Calculated properties

r2SCAN meta-GGA run on Al2V5C3 (space group R-3m, no. 166) finished: intraband plasma frequency = 3.44 eV, Fermi velocity v_F (rms) = 3.24 ×10⁵ m/s, product of electrical resistivity ρ and carrier mean free path λ = 15.5 ×10⁻¹⁶ Ω m², minimum unscreened plasma frequency = 1.28 eV, maximum plasma energy ħω_p = 4.12 eV, ρλ product along the best axis = 11.2 ×10⁻¹⁶ Ω m²
r2SCAN0 run on InAgMg2Se4 (space group I-42m, no. 121), pressure: 1 GPa finished: theoretical band-gap energy = 3.2 eV
HSE12s run on A15 niobium stannide, -2% biaxial strain parallel to (110) finished: E_strained − E_unstrained = 1.483 meV atom⁻¹, ⟨σ_∥⟩ (tension positive) = -4.248 GPa
HSE06+D3(BJ) run on Pt4NbSe8Te2 (space group P3m1, no. 156) finished: D(E) averaged from about 0.4 eV below to about 0.4 eV above E_F = 0.256 states/eV per atom
r2SCAN meta-GGA run on V4CaO8 (space group Cm, no. 8), (010) slab, terminated by V4CaO8 over V4CaO8 finished: workfunction = 4.6 eV
PBEsol+DMFT run on CoPt2Cu (space group I4/mmm), (100) surface, 5.7 Å film finished: long-time d-shell moment in the paramagnet (maximum over sites) = 1.899 μB, largest instantaneous d-shell magnetic moment = 2.021 μB
r2SCAN meta-GGA run on monoclinic HfO2 (space group P21/c), C on O's site next to interstitial F (remark: the host may rearrange around C_O–F_i(-1); C_O–F_i can rearrange into a lower defect) finished: metastable trap level E_t − E_v (-2/-1) = 3.35 eV
HSE06 + spin-orbit coupling run on Bi2SrF8 (space group C2/m, no. 12), hole carriers finished: peak τ-scaled power factor σS²/τ at 300 K = 10 ×10¹⁰ W/(m K² s), peak τ-scaled power factor σS²/τ at 600 K = 20 ×10¹⁰ W/(m K² s), peak τ-scaled power factor σS²/τ at 900 K = 26 ×10¹⁰ W/(m K² s)
r2SCAN meta-GGA run on RbCsI2 (space group P4/mmm, no. 123) (remark: without LO-TO splitting) finished: highest Γ-point phonon frequency = 77 cm⁻¹
DFT (PBEsol) run on anti-ReO3-type sodium nitride finished: D(E) averaged from about 0.4 eV below to about 0.4 eV above E_F = 0.686 states/eV per atom
r2SCAN+U shifted to the HSE06 gap run on MnCo3Na3O8 (space group R-3m, no. 166) finished: E_onset (direct absorption, α = 1/μm) = 3.75 eV, theoretical offset of the absorption onset above the band gap = 0.04 eV, E_onset (direct absorption, α = 10/μm) = 4.13 eV, α_direct at λ = 589 nm = 0.00 per μm, ideal solar cell efficiency η (thickness L = 0.5 μm, direct absorption) = 0.4 %
r2SCAN + spin-orbit coupling run on MnBiLiBr6 (space group P-31c, no. 163) finished: magnetocrystalline anisotropy energy per unit volume = -0.020 MJ/m³, E_MCA = -0.032 meV per magnetic atom
r2SCAN meta-GGA run on fluorite cerium(IV) oxide finished: v_L (polycrystal) = 6.451 km s⁻¹, shear sound speed (polycrystalline) = 3.316 km s⁻¹, elastic Debye temperature θ_D = 465.5 K; vs experiment: longitudinal speed of sound = 6.357 km/s (cubic fluorite, ceramic, ultrasonic time of flight in Paris-Edinburgh press), transverse speed of sound = 3.39 km/s (cubic fluorite, ceramic, ultrasonic time of flight in Paris-Edinburgh press), Debye temperature = 455 K (polycrystal, calorimetric, T^3 term of the heat capacity below 10 K)
r2SCAN meta-GGA run on Ni2Pt3Zn (space group P4/mmm) finished: average interband ε₂ between 800 and 2500 nm = 42
r2SCAN meta-GGA run on BaCu2Zn5 (space group Immm) finished: reflectance at 450 nm = 70 %, reflectance at 550 nm = 76 %, reflectance at 633 nm = 76 %, reflectance at 650 nm = 76 %
PBEsol+SOC run on Ag8Ta (space group I4/mmm, no. 139) finished: D(E) averaged from about 0.2 eV below to about 0.2 eV above E_F = 0.621 states/eV per atom
r2SCAN with HSE06 band edges run on brannerite-type CdV2O6 (space group C2/m), N on O's site, site 4i at 0.33 0 0.87, in the growth that favours it most finished: energy of formation for net charge 0 with the electron chemical potential at the VBM = 3.97 eV, energy of formation for net charge -1 with the electron chemical potential at the VBM = 5.62 eV
r2SCAN meta-GGA run on GdLa3O (space group P4/mmm, no. 123) finished: maximum local magnetic moment = 7.08 μB, J_s = 0.00 T, absolute DOS spin polarization at E_F = 0.00 %, FM stabilisation energy against the most favourable competing order = -51 meV per magnetic atom
DFT-LDA run on Cu6NiPt5 (space group Immm, no. 71), neutral Pt monovacancy (site 3 of 3), 36-atom supercell, elemental reference states (remark: doubtful: it includes the strain energy of another functional's geometry) finished: E_form = 2.0 eV
PET-OMat-S (machine-learned potential) run on alpha-AuTi finished: min. optical phonon freq. at Γ (imag. as negative) = 94.55 cm⁻¹
HSE06 hybrid DFT run on AgDyTe2 (space group P-421m, no. 113) (remark: 4f levels left out) finished: theoretical lowest direct bandgap = 1.47 eV
r2SCAN meta-GGA run on PtCa2 (space group P-62m, no. 189) finished: reflectance at 450 nm = 35 %, reflectance at 550 nm = 60 %, reflectance at 633 nm = 63 %, reflectance at 650 nm = 62 %
r2SCAN meta-GGA run on Pd2CaP2 (space group I4/mmm, no. 139), (101) slab, terminated by half a layer of Ca over Pd finished: vertical relaxation of surface calcium (negative towards the centre of the slab) = -0.29 Å
r2SCAN meta-GGA run on Ni4HfP2 (space group P42/mnm, no. 136) finished: 1D u_rms(Hf) at 298 K = 0.067 Å, 1D u_rms(Ni) at 298 K = 0.071 Å, 1D u_rms(P) at 298 K = 0.066 Å